Calculated properties

Q: What does r2SCAN+rVV10 give for In₀.₈Al₀.₁₃Zn₀.₀₇O₁.₄₇ glass (remark: a learned potential made the glass; this method failed its lab check; its conductivities tend to be low)?
A: The Allen–Feldman thermal conductivity κ_AF at T = 600 K is 0.900 W m-1 K-1.

Task: estimate the DFT (r2SCAN) result for the neodymium cobalt boride Nd₂Co₇B₃ (#191).
Answer: average atomic basin volume of neodymium from Bader analysis 16.7 Å3, average atomic basin volume of cobalt from Bader analysis 12.0 Å3 and average atomic basin volume of boron from Bader analysis 8.6 Å3

Experiment gives YbB6 (Pm-3m) a Debye temperature of 274 K.
Q: What does revPBE give for YbB6 (Pm-3m)?
A: The P-wave velocity is 6.79 km/s, the transverse acoustic velocity is 3.80 km/s and the T_Debye is 530 K.

Task: estimate the r2SCAN, against HSE06's band edges result for hydrogen at an interstitial site (Hᵢ) in w-BN.
Answer: donor energy level below the bottom of the conduction band 2.76 eV, energy of the defect's acceptor level (E_VBM = 0) 3.78 eV, deepest defect transition level, from the nearer of the VBM and CBM 2.76 eV and E_f(H_i⁺, E_F = E_VBM) 2.15 eV

Q: What does r2SCAN+rVV10 give for the barium magnesium silver antimonide BaMgAgSb₂ (#119)?
A: The real dielectric function ε_1(633 nm) is 7.6 and the imaginary dielectric function ε_2(633 nm) is 8.2.

When K2Ce(PO4)2 (P21/c) is measured, the band gap is 2.46 eV (optical absorption).
Task: estimate the r2SCAN0 result for K₂Ce(PO₄)₂ (#141) (on the r2SCAN structure).
Answer: theoretical minimum vertical gap between the valence and conduction bands 4.19 eV

Q: What does DFT (r2SCAN) give for the cesium potassium copper oxide Cs₂K₄Cu₂O₅ (#12)?
A: The E above hull is 22 meV per atom, the atomization energy per atom is 3.24 eV per atom and the volumetric mass density is 3.91 g cm⁻³.

Task: estimate the r2SCAN+rVV10 shifted to the HSE06 gap result for AlTeBr (#12).
Answer: refractive index extrapolated to infinite wavelength 2.19, high-frequency dielectric constant 4.80, optical constant n at 589 nm 2.30, birefringence Δn at long wavelengths 0.139, birefringence at a wavelength of 589 nm 0.200 and Abbe number 15

Q: What does DFT (r2SCAN) give for Zr₄Ir₂In₅ intermetallic (#10)?
A: The per-atom electron population of the occupied Zr(4d) states is 3.0, the mean energy of the filled zirconium 4d states measured from the Fermi level is -2.48 eV, the per-atom electron population of the occupied Ir(5d) states is 7.9, the mean energy of the filled iridium 5d states measured from the Fermi level is -3.38 eV, the per-atom electron population of the occupied In(5s) states is 1.1 and the mean energy of the filled indium 5s states measured from the Fermi level is -5.92 eV.

Task: estimate the SevenNet-0 (machine-learned potential) result for Sc₄P₃Se (#139).
Answer: elastic constant C44 34.42 GPa, Poisson's ratio from the Hill-averaged bulk and shear moduli 0.271, longitudinal sound velocity v_l (polycrystalline) 6.309 km/s, transverse elastic wave velocity in the polycrystal 3.536 km/s and θ_D^el 436.8 K

Task: estimate the r2SCAN+rVV10 result for Al₀.₆₇Si₀.₁₆Ba₀.₁₂Sr₀.₀₅O₁.₅ glass (remark: a learned potential made the glass; this method failed its lab check; its conductivities tend to be low).
Answer: AF thermal conductivity at 300 K 0.948 W m-1 K-1 and thermal diffusivity a (T = 300 K) 0.455 mm²/s

Task: estimate the DFT (r2SCAN) result for Hf2Ir5Ga (Pbam).
Answer: EFG V_zz (Ga) -4.47 ×10²¹ V/m² and gallium electric field gradient (EFG) asymmetry parameter 0.70

Task: estimate the r2SCAN+rVV10 result for Im-3m V(100) on I-42m Cu2ZnSiTe4(001) (remark: this method failed a lab check: work of separation).
Answer: W_sep 2.34 J/m²

Task: estimate the DFT (r2SCAN) result for the uranium arsenide UAs (#194) (started as NiAs type) (remark: doubtful: the cell isn't fully relaxed).
Answer: structural energy difference relative to the Pm-3m form 61.58 meV per atom, Poisson's ratio from the Hill-averaged bulk and shear moduli 0.304, longitudinal sound velocity v_l (polycrystalline) 2.973 km/s, transverse elastic wave velocity in the polycrystal 1.576 km/s and θ_D^el 176.5 K

Task: estimate the r2SCAN+rVV10 result for HPOF₂ (#61).
Answer: volume per atom 12.8 Å3/atom

Q: What does r2SCAN+U give for the bismuth nickel uranium oxide BiNiUO₆ (#147)?
A: The theoretical electronic band gap is 0.69 eV.

Q: What does r2SCAN+rVV10 give for MnSc₂O₄(OH) (#1) (remark: the magnetic order is undecided)?
A: The largest site-resolved magnetic moment is 3.04 μB and the saturation magnetisation μ_0M_s is 0.00 T.

Q: What does DFT (r2SCAN) give for YAu₂ZnGa₂ intermetallic (#164)?
A: The spectral width of the hyperbolic regime is 0.00 eV and the mean interband ε″ (800–2500 nm) is 34.

Task: estimate the r2SCAN+U result for the strontium vanadium molybdenum oxide Sr₂VMoO₆ (#65).
Answer: average atomic basin volume of strontium from Bader analysis 15.7 Å3, average atomic basin volume of vanadium from Bader analysis 6.8 Å3, average atomic basin volume of molybdenum from Bader analysis 9.7 Å3 and average atomic basin volume of oxygen from Bader analysis 12.3 Å3

Measurements on unstrained SnTe (Fm-3m) find a volume of 31.55 Å³/atom (diffraction).
Task: estimate the BLYP result for rock-salt SnTe (Fm-3m) (+3% uniaxial strain along [110]).
Answer: volume per atom 36.4 Å3/atom

Q: What does DFT (r2SCAN) give for the (311) surface of Sc2TiRh5B2 (P4/mbm) (ending in half a plane of Rh over ScRhB)?
A: The half the trace of the surface stress tensor (tensile positive) is 2.2 N/m.

Task: estimate the DFT (r2SCAN) result for In₂CuAu₃Sn₃ intermetallic (#156) (remark: doubtful).
Answer: density of electronic states g(E) within roughly 0.2 eV on either side of the Fermi level 0.288 states/eV per atom

Q: What does hybrid DFT (HSE06) give for the barium scandium oxide Ba₂Sc₂O₅ (#46)?
A: The theoretical electronic band gap is 4.18 eV.

Q: What does MACE-MPA-0 (machine-learned potential) give for W2InGaO8 (Imm2) (at 3 GPa)?
A: The volume per atom is 11.8 Å3/atom.